Calculated properties

1. F$_{4}$TlV (C2/c): PBE+U ΔE$_{f}$ -2.87 eV atom⁻¹
2. MnO$_{3}$Sc (P2$_{1}$/c): DFT-PBE ΔE$_{f}$ -2.55 eV atom⁻¹
3. Cd$_{2}$CsHg$_{2}$La (P$\bar{3}$m1): DFT-r2SCAN ΔE$_{f}$ -0.34 eV atom⁻¹
4. LiBrO$_{3}$·H$_{2}$O (P1): vdW-DF3-opt2 ΔE$_{f}$ -0.82 eV atom⁻¹
5. Cs3Fe2S4 (P2/m): DFT-r2SCAN ΔE$_{f}$ -1.11 eV atom⁻¹
6. NaMgSc(CN2)F4 (Pnma): DFT-r2SCAN ΔE$_{f}$ -2.59 eV atom⁻¹
7. 1T-zirconium ditelluride: DFT-r2SCAN ΔE$_{f}$ -1.07 eV atom⁻¹ [experimental value: formation enthalpy -294.1 kJ/mol (powder, 298.15 K, fluorine combustion calorimetry)]
8. CSnTiV (P$\bar{3}$m1): r2SCAN+rVV10 ΔE$_{f}$ -0.63 eV atom⁻¹
9. Al$_{2}$AuCo (Fm$\bar{3}$m): DFT-PBEsol ΔE$_{f}$ -0.35 eV atom⁻¹
10. rhombohedral NaAsF6 (R-3): DFT-r2SCAN ΔE$_{f}$ -2.58 eV atom⁻¹
11. O$_{4}$PtTi (Cmmm): DFT-r2SCAN ΔE$_{f}$ -1.96 eV atom⁻¹
12. NiRhRu$_{2}$ (P3m1): DFT-r2SCAN ΔE$_{f}$ 0.06 eV atom⁻¹